DFT results

| compound | symmetry | system | theory | S_298.15 [J/(mol K)] | expt. |
|---|---|---|---|---|---|
| KLaO2 (potassium lanthanum oxide) | R-3m | - | PET-OMAD-S (machine-learned potential) | 114.96 | - |
| CaMg2N2 (calcium magnesium nitride) | P-3m1 | - | PET-OMAD-S (machine-learned potential) | 87.80 | - |
| α-BeSO4 | - | - | PET-OMAD-S (machine-learned potential) | 79.26 | standard entropy = 77.9 J/(mol K) (α, tetragonal, 298 K) |
| AlB2-type TiB2 | P6/mmm | under 7.5 GPa | PBEsol | 25.740 | TiB2 (AlB2 type, P6/mmm) at ambient pressure: standard entropy = 28.49 J/(mol K) (298 K) |
| α-alane (AlH3) | - | under 4.5 GPa | LDA | 29.060 | AlH3 (R-3c) at ambient pressure: standard entropy = 30 J/(mol K) (298.15 K, evaluated compilation) |
| ordered Zr0.5Hf0.5C | P4/mmm | - | PET-OMAD-S (machine-learned potential) | 38.30 | - |
| hexagonal-diamond Ge | P63/mmc | at 1.5 GPa | PBEsol | 32.12 | Ge (Fd-3m) at ambient pressure: standard entropy = 31.09 J/(mol K) (298.15 K, evaluated compilation) |
| BaCu2Se2 (barium copper selenide) | I4/mmm | - | PET-OMAD-S (machine-learned potential) | 222.45 | - |